Computed values

Calculations on Heusler Cu2ZrIn with r²SCAN yield a one-dimensional r.m.s. amplitude of vibration of copper atoms at 0 K of 0.048 Å, a one-dimensional r.m.s. amplitude of vibration of zirconium atoms at 0 K of 0.037 Å and a one-dimensional r.m.s. amplitude of vibration of indium atoms at 0 K of 0.036 Å.
With r²SCAN+rVV10, we obtain for Ru4H3BC12O12 (Cm, No. 8) a NN C–O separation of 1.14 Å, a NN H–B separation of 1.36 Å and a NN Ru–H separation of 1.76 Å.
With r²SCAN, we obtain for Y3ScO (Pm-3m, No. 221) a magnetic moment per atom of 0.0 μB per atom.
Calculations on InPO4 (C222_1, No. 20) with r²SCAN yield a principal component of the electric field gradient at the indium site of 20.0 ×10²¹ V/m², an asymmetry parameter of the electric field gradient at In of 0.49, an abs(CQ) for In of 374 MHz, a highest-frequency In NQR line of 61.0 MHz, a principal component of the electric field gradient at the phosphorus site of -0.80 ×10²¹ V/m² and an asymmetry parameter of the electric field gradient at P of 0.14.
With r²SCAN+rVV10 shifted to the HSE06 gap, we obtain for Sr2ZnBiN (P21/m) a n(0) of 3.10, an ε∞ of 9.58, a refractive index n (λ = 589 nm) of 3.77, a birefringence in the long-wavelength limit of 0.739, a birefringence at 589 nm of 0.645 and a threshold energy for direct absorption of 1 per micrometer of 0.87 eV.
With r²SCAN+rVV10, we obtain for LaSbTe (P4/nmm) a La 5d contribution to N(EF) in states per eV per La atom of 0.051, a La 4f contribution to N(EF) in states per eV per La atom of 0.035, a Sb 5s contribution to N(EF) in states per eV per Sb atom of 0.034, a Sb 5p contribution to N(EF) in states per eV per Sb atom of 0.27, a Te 5s contribution to N(EF) in states per eV per Te atom of 0.005 and a Te 5p contribution to N(EF) in states per eV per Te atom of 0.26.
With r²SCAN, we obtain for YOF (Pnma, No. 62) (at a temperature of 300 K) a lattice thermal conductivity κL in the a direction of 5.1 W m⁻¹ K⁻¹, a LTC along the b-axis of 9.9 W m⁻¹ K⁻¹ and a lattice part of the thermal conductivity along c of 9.3 W m⁻¹ K⁻¹.
With LDA, we obtain for Y3Ag3ZrTe8 (R-3m, No. 166) (lattice parameters set to Y3In3ZrTe8 values) a calculated bandgap of 0.1 eV.
Calculations on KLaSiS4 (P2_1, No. 4) with r²SCAN+rVV10 and r²SCAN yield an electron polaron coupling constant α of 3.92, an electron polaron binding energy of 104 meV, a polaron mass for electrons of 3.8 m_0 and a ⟨ħω_LO⟩ of 25 meV.
Calculations on conduction-band electrons in Pb2B2O5 (P1, No. 1) with r²SCAN + spin-orbit coupling yield a 900 K Seebeck coefficient when doped to 1e+18 carriers per cubic centimeter of -683 μV K⁻¹, a 900 K Seebeck coefficient when doped to 1e+19 carriers per cubic centimeter of -485 μV K⁻¹, a 900 K Seebeck coefficient when doped to 1e+20 carriers per cubic centimeter of -288 μV K⁻¹ and a 900 K Seebeck coefficient when doped to 1e+21 carriers per cubic centimeter of -100 μV K⁻¹.
Calculations on bcc Cr(100) (terminated by Cr over Cr) with r²SCAN yield a local magnetic moment of the topmost Cr atoms of 3.31 μ_B.
With r²SCAN+rVV10, we obtain for Co5SiP2 (P3, No. 143) (remark: the magnetic order is undecided) a largest site-resolved magnetic moment of 0.74 μ_B, a saturation magnetic polarisation Js of 0.06 T and a magnitude of the spin polarization at the Fermi level of 4 %.
With r²SCAN, we obtain for a neutral O vacancy in α-BiNbO4 (8e (0.08, 0.1, 0.91), O-rich environment) a formation energy without structural relaxation of 4.91 eV and a total moment difference (final − initial) of 0.0 μ_B.
Experiment gives LaNi2P2 (I4/mmm) at ambient pressure a band gap of 0 eV (metallic, no gap). With optB88-vdW, we obtain for LaNi2P2 (I4/mmm, No. 139) (under an applied pressure of 2.5 GPa) a calculated bandgap of 0.0 eV.
With MS1, we obtain for Ca2Al2O5 (Ima2) a V/N of 11 Å^3/atom.
Calculations on Ca2Cu2Te3 (C2/m, No. 12) with r²SCAN yield a V/N of 27 Å^3/atom.
Calculations on CaMg6In6 (Immm, No. 71) with r²SCAN yield a small-sphere absorption in water over the 400–700 nm range of 8.5 μm²/μm³ and a small-sphere absorption in water over the 700–1350 nm range of 2.7 μm²/μm³.
With PBEsol+SOC, we obtain for Mn6Ge2P (P-62m, No. 189) (ferromagnetic) a DOS near EF (about ±0.2 eV) of 0.787 states/eV per atom, a maximum spin magnetic moment on a single atom of 2.636 μ_B and a magnitude of the largest atomic orbital magnetic moment of 0.020 μ_B.
Calculations on Pb2SnO4 (P4_2/mbc, No. 135) with r²SCAN+rVV10 yield a heat of formation of -1.6 eV/atom.
In the lab, UB4 (P4/mbm) shows a = 7.08, c = 3.98 Å (D1e). With r²SCAN0, we obtain for UB4 (P4/mbm) a cell parameter a of 7.142 Å and a lattice parameter c of 4.030 Å.
Calculations on yttrium dodecaboride on α-Ga2O3(11-20) with r²SCAN yield an interfacial energy σ of -1.06 J/m2.
Calculations on Sr2MgMoO6 (I4/m, No. 87) (at a temperature of 300 K) with r²SCAN yield an intragranular κ_lat along the a axis (grain size 100 nm) of 2.2 W m⁻¹ K⁻¹, a phonon thermal conductivity in the b direction inside one 100 nm grain of 2.2 W m⁻¹ K⁻¹ and a lattice contribution to the thermal conductivity along c within one grain of size 100 nm of 2.5 W m⁻¹ K⁻¹.
With r²SCAN+rVV10, we obtain for C6H9N7O3 (P-1, No. 2) a mean C Bader volume of 6.8 Å3, a mean H Bader volume of 4.4 Å3, a mean O Bader volume of 16.6 Å3 and a mean N Bader volume of 13.4 Å3.
Calculations on Ba2TeSe2 (I4/mmm, No. 139) with LDA yield a V/N of 32 Å^3/atom.
Calculations on K3B3O4(OH)4·2H2O (Cmc2_1, No. 36) with r²SCAN yield an elastic tensor component C11 of 73.1 GPa, an elastic tensor component C12 of 29.8 GPa, an elastic tensor component C13 of 27.9 GPa, an elastic tensor component C22 of 65.3 GPa, an elastic tensor component C23 of 18.5 GPa and an elastic tensor component C33 of 54.0 GPa.
With LDA, we obtain for NaHS (P2_1/m, No. 11) a frequency of the lowest Γ-point optical mode (negative values denote imaginary frequencies) of 76.41 cm⁻¹.
Calculations on Ca2MgPd3Sb4 (P-4m2) with r²SCAN yield an average interband ε₂ between 800 and 2500 nm of 23.
Calculations on Sr2IrIn2 (C2/m) with r²SCAN yield a bulk modulus of 44 GPa.
With r²SCAN+U, we obtain for Ba2MnNbO6 (I4/mmm, No. 139) (remark: Some of its fitted couplings may be false, so none of these values can be relied on) a Curie–Weiss θ of -49 K.
With r²SCAN, we obtain for Y8CoZn2 (C2/m, No. 12) a critical temperature for antiferromagnetic order of 157 K, a T_MFA of 228 K and a magnon bandwidth of 124 meV.
Calculations on As substituting for O in ordered PbZr0.5Ti0.5O3 (R3m, No. 160) (Wyckoff site 9b, x = 0.18, y = 0.82, z = 0.8) with r²SCAN with HSE06 band edges (remark: further charges may be stable) yield a transition level ε(−/3+) measured from the VBM of 2.14 eV and a transition level ε(−/3+) measured down from the CBM of 1.74 eV.
With r²SCAN+rVV10, we obtain for indium(101) deposited on HoRh(110) a work of separation of 2.00 J/m2, a shortest nearest-neighbour distance across the interface of 2.64 Å and a ΔΦ (In relative to HoRh) of 0.25 eV.